Calculated properties

1. rhombohedral LiCa₃OsO₆ [No. 167]: vdW-DF3-opt2 cell parameter a 9.222 Å, c 10.727 Å; vs measured: a = 9.274, c = 10.78 Å (290 K, diffraction)